Simulation summary

1. Ni2 Pd1 (P-3m1, no. 164), -0.75% biaxial strain in the (0001) plane: PBEsol+DMFT Sommerfeld coefficient γ 70.71 mJ/(mol K²)
2. Nb3 Ta2 W1 (R-3m, no. 166): PBEsol+DMFT Sommerfeld coefficient γ 5.442 mJ/(mol K²)
3. Ga4 Mn1 (Im-3m, no. 229), +1% biaxial strain in the (110) plane: PBEsol+DMFT (remark: not the ground state) Sommerfeld coefficient γ 17.700 mJ/(mol K²); vs experimental value: Ga4 Mn1 (Im-3m): Sommerfeld coefficient 9.15 mJ/(mol K²) (at low temperatures, by relaxation calorimetry, on several crystals glued together)
4. BaSrRuNbO6 (R-3m), 2 + 2 superlattice: PBEsol+DMFT Sommerfeld coefficient γ 42.26 mJ/(mol K²)
5. Co1 Rh4 (I4/m, no. 87): PBEsol+DMFT Sommerfeld coefficient γ 33.020 mJ/(mol K²)
6. Co1 Ge1 Ni3 Si3 (R3, no. 146): PBEsol+DMFT Sommerfeld coefficient γ 7.216 mJ/(mol K²)
7. Co1 Cu3 Sc4 (P4/mmm, no. 123), -3.6% biaxial strain in the (001) plane, other dimensions held: PBEsol+DMFT Sommerfeld coefficient γ 16.072 mJ/(mol K²)
8. Al2 Ni3 Pd6 Pt5 (C2, no. 5): PBEsol+DMFT Sommerfeld coefficient γ 76.70 mJ/(mol K²)
9. B4 Nb3 Ti1 (Cm, no. 8): PBEsol+DMFT Sommerfeld coefficient γ 5.496 mJ/(mol K²)
10. infinite-layer LaNiO2, +2.4% uniaxial strain along [001]: PBEsol+DMFT Sommerfeld coefficient γ 27.016 mJ/(mol K²)
11. Cu4 Ti3 (I4/mmm, no. 139), -0.8% uniaxial strain along [001]: PBEsol+DMFT Sommerfeld coefficient γ 15.841 mJ/(mol K²)
12. As2 Ni4 P2 Pd3 Rh1 (I4mm, no. 107): PBEsol+DMFT Sommerfeld coefficient γ 18.18 mJ/(mol K²)
13. Ag1 Cu2 Ni3 O6 (C2/m, no. 12): PBEsol+DMFT Sommerfeld coefficient γ 22.25 mJ/(mol K²)
14. Co1 Ni1 Rh1 Se4 (Cm, no. 8): PBEsol+DMFT Sommerfeld coefficient γ 15.421 mJ/(mol K²)
15. Cs1 S2 V1 (C2/c, no. 15): PBEsol+DMFT Sommerfeld coefficient γ 29.456 mJ/(mol K²)
16. Al2 Mn1 Sn1 (P63/mmc, no. 194): PBEsol+DMFT Sommerfeld coefficient γ 8.424 mJ/(mol K²)
17. Co1 Ir2 Mo1 (I4/mmm, no. 139): PBEsol+DMFT Sommerfeld coefficient γ 17.876 mJ/(mol K²)
18. hcp Co (P63/mmc), (0001) surface, 6.0 Å film: PBEsol+DMFT Sommerfeld coefficient γ 19.35 mJ/(mol K²)
19. Ni1 Pd1 Si2 (P4mm, no. 99): PBEsol+DMFT Sommerfeld coefficient γ 2.752 mJ/(mol K²)
20. TiPt2Al5 (I4/mmm): PBEsol+DMFT Sommerfeld coefficient γ 7.096 mJ/(mol K²)
21. Be5 Fe1 (F-43m, no. 216), +3% uniaxial strain along [001], other dimensions held: PBEsol+DMFT Sommerfeld coefficient γ 28.104 mJ/(mol K²)
22. IrCo4Ni3 (P3m1): PBEsol+DMFT Sommerfeld coefficient γ 96.24 mJ/(mol K²)
23. Al1 Mn3 Ta2 (Cmmm, no. 65), -2.4% biaxial strain in the (001) plane: PBEsol+DMFT Sommerfeld coefficient γ 33.012 mJ/(mol K²)
24. Ni4 Pd1 Pt1 (F-43m, no. 216): PBEsol+DMFT Sommerfeld coefficient γ 134.34 mJ/(mol K²)
25. Co1 Ir1 (100) (Pnma, no. 62), 9.1 Å film: PBEsol+DMFT Sommerfeld coefficient γ 17.078 mJ/(mol K²)
26. La1 P1 Ru2 Si1 (Fmm2, no. 42): PBEsol+DMFT Sommerfeld coefficient γ 4.700 mJ/(mol K²)
27. Bi2 Co1 Hf4 Zr2 (Amm2, no. 38): PBEsol+DMFT Sommerfeld coefficient γ 15.525 mJ/(mol K²)
28. Ba1 In1 Pd1 Sn2, (100)-cut slab, about 10 Å thick (on the ordered crystal's own axes), with Cd for the outermost In: PBEsol+DMFT Sommerfeld coefficient γ 5.100 mJ/(mol K²)
29. HfTiAg2 (P4mm), 1 + 1 superlattice: PBEsol+DMFT Sommerfeld coefficient γ 3.416 mJ/(mol K²)
30. Co1 Ni5 (Amm2, no. 38): PBEsol+DMFT Sommerfeld coefficient γ 137.34 mJ/(mol K²)
31. YPdAuAg (F222): PBEsol+DMFT Sommerfeld coefficient γ 4.000 mJ/(mol K²)
32. L10 CoNi: PBEsol+DMFT Sommerfeld coefficient γ 39.10 mJ/(mol K²)